Simulation summary

| Compound | Space group | Functional | Mean atomic volume Vat (T = 300 K) [Å3/atom] | Mass density at room temperature [g cm⁻³] | Bulk modulus without zero-point or thermal effects [GPa] | Modulus of hydrostatic compression at a temperature of 0 K [GPa] | Modulus of hydrostatic compression at a temperature of 300 K [GPa] | Cp at room temperature [J/(mol K)] | experimental value |
|---|---|---|---|---|---|---|---|---|---|
| trigonal HfAl4C4 | #164 | DFT-r2SCAN | 11.79 | 5.23 | 188 | 183 | 181 | 156.6 | - |
| trigonal BaGe4O9 | #150 | DFT-r2SCAN | 13.43 | 5.05 | 99 | 97 | 96 | 252 | BaGe4O9 (P3): volume 13.17 Å³/atom (diffraction); BaGe4O9 (hexagonal): density 5.09 g/cm³ |
| BaNb7O9 | P4/mmm | DFT-r2SCAN | 13.03 | 6.98 | 214 | 209 | 206 | 348 | volume 12.86 Å³/atom (diffraction) |
| rock salt CrN | #225 | DFT-r2SCAN | 8.97 | 6.11 | 266 | 259 | 257 | 36.4 | volume 8.92 Å³/atom (diffraction), density 6.12 g/cm³ (fcc), bulk modulus 257 GPa (powder, 300 K, synchrotron X-ray diffraction in a large-volume press), heat capacity 47 J/(mol K) (294 K, approximate) |
| trigonal Mo2Se3S | #156 | r2SCAN+rVV10 | 20.12 | 6.34 | 39 | 38 | 36 | 135.0 | - |
| orthorhombic Mn3B4 | #71 | DFT-r2SCAN | 8.24 | 5.99 | 232 | 223 | 220 | 121.8 | volume 8.24 Å³/atom (diffraction), density 6.12 g/cm³ |
| zinc blende InSb | #216 | r2SCAN+rVV10 | 34.85 | 5.64 | 46 | 46 | 45 | 48.4 | volume 33.85 Å³/atom (diffraction), density 5.789 g/cm³ (zinc blende), bulk modulus 47 GPa (zincblende), heat capacity 49.5 J/(mol K) (298.15 K) |
| pyrophanite (MnTiO3) | - | r2SCAN+U | 11.04 | 4.54 | 173 | 169 | 166 | 97.5 | volume 10.89 Å³/atom (diffraction), density 4.58 g/cm³ (pyrophanite, calculated from cell dimensions, X-ray cell), bulk modulus 170 GPa, heat capacity 100.1 J/(mol K) (298 K) |
| AsPO5 | P212121 | DFT-r2SCAN | 11.39 | 3.87 | 114 | 113 | 113 | 108.5 | volume 11.14 Å³/atom (diffraction) |
| kyawthuite (BiSbO4) | C2/c | DFT-r2SCAN | 13.30 | 8.21 | 83 | 81 | 78 | 116.4 | volume 12.86 Å³/atom (293 K, diffraction) |
| rock salt CaS | #225 | DFT-r2SCAN | 23.43 | 2.56 | 61 | 60 | 58 | 46.8 | volume 23.03 Å³/atom (diffraction), density 2.58 g/cm³ (oldhamite, cubic), bulk modulus 64 GPa, heat capacity 47.4 J/(mol K) (300 K) |
| tetragonal Mg2TeSe | #122 | r2SCAN+rVV10 | 29.68 | 3.57 | 44 | 44 | 43 | 93.2 | - |
| cubic PtIn6Ge2O9 | #225 | DFT-r2SCAN | 14.48 | 7.48 | 140 | 136 | 133 | 373 | volume 14.14 Å³/atom (293 K, diffraction) |
| tetragonal Hf3Ge2 | #127 | DFT-r2SCAN | 18.90 | 11.96 | 142 | 140 | 138 | 122.5 | - |
| cubic TaC | - | DFT-r2SCAN | 11.20 | 14.30 | 339 | 333 | 329 | 38.0 | volume 11.04 Å³/atom (diffraction), density 14.4 g/cm³ (X-ray), bulk modulus 330 GPa, heat capacity 36.76 J/(mol K) (rock salt (B1), 298 K) |
| Zn4B6O12S | I-43m | DFT-r2SCAN | 9.73 | 4.08 | 192 | 186 | 185 | 331 | volume 9.67 Å³/atom (100 K, diffraction) |
| Ti2Ge3Si | C2221 | DFT-r2SCAN | 15.55 | 6.08 | 125 | 122 | 119 | 141.0 | - |
| Zn4TeSe3 | R3m | r2SCAN+rVV10 | 24.00 | 5.41 | 63 | 62 | 61 | 191.2 | - |
| monoclinic Mg2HfO4 | #12 | DFT-r2SCAN | 12.90 | 5.35 | 141 | 137 | 136 | 131.6 | - |
| triclinic Y2SiO4(CO3) | #2 | DFT-r2SCAN | 11.54 | 4.32 | 138 | 135 | 133 | 182 | volume 11.40 Å³/atom (diffraction), density 4.47 g/cm³ (iimoriite-(Y), measured specific gravity, natural mineral) |
| hexagonal YSi2 | - | DFT-r2SCAN | 19.53 | 4.11 | 90 | 87 | 82 | 73.2 | volume 17.71 Å³/atom (diffraction), density 4.265 g/cm³ (hexagonal, X-ray) |
| tetragonal Hf3Te2 | #139 | r2SCAN+rVV10 | 25.00 | 10.50 | 44 | 43 | 40 | 123.5 | - |
| Gd2MoO6 | C2/c | DFT-r2SCAN | 13.38 | 6.98 | 118 | 114 | 110 | 176.4 | - |
| cubic Cd3ZnTe4 | #215 | r2SCAN+rVV10 | 33.07 | 5.73 | 45 | 44 | 44 | 195.2 | - |
| α-Co | #194 | DFT-r2SCAN | 10.79 | 9.07 | 229 | 223 | 214 | 24.6 | volume 11.08 Å³/atom (diffraction), density 8.9 g/cm³ (α, hcp, 293 K), bulk modulus 181.5 GPa, heat capacity 24.81 J/(mol K) (hexagonal, 298 K) |
| cubic Ga8As7P | #216 | DFT-r2SCAN | 22.58 | 5.12 | 74 | 73 | 72 | 370 | - |
| hexagonal WSi2 | #180 | DFT-r2SCAN | 13.45 | 9.88 | 237 | 233 | 230 | 64.8 | density 10.12 g/cm³ (CrSi2 type (C40), X-ray density); WSi2 (I4/mmm): volume 13.48 Å³/atom (diffraction); WSi2 (I4/mmm): bulk modulus 222 GPa, heat capacity 64.27 J/(mol K) (298.15 K) |
| HfO2 | Pca21 | DFT-r2SCAN | 11.24 | 10.37 | 223 | 216 | 211 | 57.3 | HfO2 (P21/c): volume 11.53 Å³/atom (diffraction); HfO2 (PbCl2 type, Pnma): bulk modulus 340 GPa; HfO2 (phase not stated): density 10.01 g/cm³, heat capacity 60.3 J/(mol K) (298 K) |
| tetragonal Pd4S | #114 | DFT-r2SCAN | 15.13 | 10.05 | 156 | 152 | 143 | 125.0 | density 10.27 g/cm³ (single crystal, 298 K), heat capacity 120 J/(mol K) (298.15 K, adiabatic calorimetry) |
| trirutile Ta2VO6 | - | r2SCAN+U | 11.69 | 8.03 | 207 | 202 | 201 | 171.0 | volume 11.05 Å³/atom (diffraction) |
| Ta3Sn | Pm-3n | DFT-r2SCAN | 18.66 | 14.72 | 190 | 189 | 186 | 100.4 | volume 18.36 Å³/atom (diffraction) |
| hexagonal CaCuP | #194 | DFT-r2SCAN | 18.58 | 4.01 | 77 | 75 | 73 | 70.2 | - |